Computed values

We ran PET-MAD-S 1.6 (machine-learned potential) on B1 MgSe (uniaxial strain ∥ [111]: -2.25%) and found that its cell volume per atom is 20 Å3/atom. We ran DFT (r2SCAN) on AlTiN₂ (aluminum titanium nitride) [#166] and found that its cell volume per atom is 9 Å3/atom. We ran r²SCAN+rVV10 on NaLiMgSiS₄ [#7] and found that its cell volume per atom is 21 Å3/atom. When BaCu₂Si₂O₇ [#62] is calculated with r²SCAN+U, the cell volume per atom is 13 Å3/atom. As measured, it has a volume of 12.99 Å³/atom (diffraction). We ran DFT (r2SCAN) on the V-Sn compound V₇Sn [#139] and found that its cell volume per atom is 14 Å3/atom. When M'-type YTaO₄ is calculated with DFT (r2SCAN), the cell volume per atom is 12 Å3/atom. In experiments on it, the volume is 12.25 Å³/atom (diffraction). When Ca₂LuSnN (calcium lutetium tin nitride) [#123] is calculated with r²SCAN+rVV10, the cell volume per atom is 22 Å3/atom. When Ni11Ir [P-62m] is calculated with DFT (r2SCAN), the cell volume per atom is 11 Å3/atom. We ran DFT (r2SCAN) on the U-Co-Ga compound UCoGa [#189] and found that its cell volume per atom is 17 Å3/atom. When C₆Cl₄S₄ [#14] is calculated with HSE06+D3(BJ), the cell volume per atom is 20 Å3/atom. We ran DFT (r2SCAN) on CaAgAsO4 [Cmcm] and found that its cell volume per atom is 14 Å3/atom. We ran r²SCAN+rVV10 on KPdPaSe₃ (potassium palladium protactinium selenide) [#63] and found that its cell volume per atom is 26 Å3/atom. We ran r²SCAN+rVV10 on Pd5As3 [Pmm2] and found that its cell volume per atom is 16 Å3/atom. We ran DFT (r2SCAN) on Fe4AlGeO8 [P21] and found that its cell volume per atom is 10 Å3/atom. When the Ca-Mg-Ag compound CaMg₄Ag₂ [#139] is calculated with DFT (r2SCAN), the cell volume per atom is 22 Å3/atom. We ran DFT (r2SCAN) on the Ca-Au compound Ca₃Au₂ [#127] and found that its cell volume per atom is 27 Å3/atom. When NiGe (nickel germanide) [#12] is calculated with DFT-PBEsol, the cell volume per atom is 13 Å3/atom. When NiGe (Pnma) is measured, the volume is 13.40 Å³/atom (diffraction). We ran r²SCAN+U+rVV10 on Pb₂TiO₃ (lead titanium oxide) [#8] and found that its cell volume per atom is 16 Å3/atom. When the Pt-Mn compound PtMn [#221] is calculated with LAK (remark: not the ground state), the cell volume per atom is 16 Å3/atom. As measured, PtMn (P4/mmm) has a volume of 14.66 Å³/atom (diffraction). We ran hybrid DFT (HSE06) on MgCdO₂ (magnesium cadmium oxide) [#166] and found that its cell volume per atom is 11 Å3/atom. We ran rVV10 on TaNbPdS₆ (tantalum niobium palladium sulfide) [#8] and found that its cell volume per atom is 20 Å3/atom. When KTlHg₂Cl₈ (potassium thallium mercury chloride) [#2] is calculated with r²SCAN+rVV10, the cell volume per atom is 28 Å3/atom. We ran r²SCAN+U on Ba₃Sr₅MnTi₇O₂₄ [#8] and found that its cell volume per atom is 12 Å3/atom. When Ag₂Al₂SSe₃ [#5] (uniaxial strain ∥ [100]: +3.6%) is calculated with DFT (r2SCAN), the cell volume per atom is 24 Å3/atom. We ran MS2 on scheelite-type CaWO₄ and found that its cell volume per atom is 13 Å3/atom. In the lab, it shows a volume of 13.02 Å³/atom (298 K, diffraction). When Ti2TaGe6 [C222] is calculated with DFT (r2SCAN), the cell volume per atom is 16 Å3/atom. When Th₃WN₆ (thorium tungsten nitride) [#36] is calculated with DFT (r2SCAN), the cell volume per atom is 16 Å3/atom. We ran r²SCAN+rVV10 on AsTe [#139] and found that its cell volume per atom is 27 Å3/atom. We ran r²SCAN+rVV10 on In₄GeS₈ [#216] and found that its cell volume per atom is 22 Å3/atom. When CaCrF₆ (calcium chromium fluoride) [#148] is calculated with hybrid DFT (HSE06), the cell volume per atom is 16 Å3/atom. In experiments on it, the volume is 14.54 Å³/atom (diffraction). When Sn₂GeO₆ [#113] is calculated with hybrid DFT (HSE06), the cell volume per atom is 11 Å3/atom. We ran DFT-PBEsol on brownmillerite Sr2In2O5 [Ima2] (-0.8% uniaxial strain along [100]) and found that its cell volume per atom is 15 Å3/atom. In the lab, unstrained Sr2In2O5 (Ima2) shows a volume of 15.46 Å³/atom (diffraction).